{"formula": "Pt5Rh", "sg": "Cmmm", "case": "+3% biaxial strain in the (010) plane", "xc": "r2SCAN meta-GGA", "remark": "without LO-TO splitting", "top zone-centre optical mode [cm⁻¹]": 185}
{"formula": "O2Po", "sg": "Fm-3m", "case": "+1% biaxial strain in the (001) plane", "xc": "PET-MAD-S 1.6+D3(BJ) (machine-learned potential)", "remark": "without LO-TO splitting", "top zone-centre optical mode [cm⁻¹]": 464}
{"formula": "AlCd3O6Sc", "sg": "R3m", "case": "at 16 GPa", "xc": "GGA-PBEsol", "remark": "without LO-TO splitting", "top zone-centre optical mode [cm⁻¹]": 765}
{"formula": "Al6CoGe2", "sg": "P-6", "xc": "MACE-MPA-0 (machine-learned potential)", "remark": "without LO-TO splitting", "top zone-centre optical mode [cm⁻¹]": 323}
{"formula": "CaNi2Si", "sg": "P63/mmc", "xc": "r2SCAN meta-GGA", "remark": "without LO-TO splitting", "top zone-centre optical mode [cm⁻¹]": 389}
{"formula": "Ba6SSe2Te3", "sg": "C2/m", "xc": "r2SCAN+rVV10", "remark": "without LO-TO splitting", "top zone-centre optical mode [cm⁻¹]": 170}
{"formula": "KNaTe", "sg": "Pnma", "xc": "r2SCAN+rVV10", "remark": "without LO-TO splitting", "top zone-centre optical mode [cm⁻¹]": 180}
{"formula": "AuLiO2Te2Y2", "sg": "P-4m2", "case": "+2.4% uniaxial strain along [100], other dimensions held", "xc": "PET-OMat-S (machine-learned potential)", "remark": "without LO-TO splitting", "top zone-centre optical mode [cm⁻¹]": 450}
{"formula": "CSi3", "sg": "Pmmn", "xc": "PET-OMAD-S (machine-learned potential)", "remark": "without LO-TO splitting", "top zone-centre optical mode [cm⁻¹]": 788}
{"formula": "AlLaTe2", "sg": "Pm", "case": "-3.6% uniaxial strain along [001], other dimensions held", "xc": "r2SCAN meta-GGA", "remark": "without LO-TO splitting", "top zone-centre optical mode [cm⁻¹]": 297}
{"formula": "NiAl2O4", "sg": "Imma", "xc": "r2SCAN+U", "remark": "without LO-TO splitting", "top zone-centre optical mode [cm⁻¹]": 767, "measured": "NiAl2O4 (alloy, Fd-3m): highest zone-centre phonon 748 cm⁻¹ (nanostructure, Raman)"}
{"formula": "Cu2HfY3", "sg": "P4/mmm", "xc": "GGA-PBEsol", "remark": "without LO-TO splitting", "top zone-centre optical mode [cm⁻¹]": 158}
{"formula": "Sr2P2O2Se3", "sg": "C2/m", "xc": "MACE-MPA-0 (machine-learned potential)", "remark": "without LO-TO splitting", "top zone-centre optical mode [cm⁻¹]": 836}
{"formula": "K2Cu2SSe", "sg": "Amm2", "xc": "r2SCAN meta-GGA", "remark": "without LO-TO splitting", "top zone-centre optical mode [cm⁻¹]": 409}
{"formula": "Ga6La4O15", "sg": "Ima2", "xc": "r2SCAN meta-GGA", "remark": "without LO-TO splitting", "top zone-centre optical mode [cm⁻¹]": 756}
{"formula": "F5Ge2O", "sg": "C2/m", "xc": "r2SCAN meta-GGA", "remark": "without LO-TO splitting", "top zone-centre optical mode [cm⁻¹]": 806}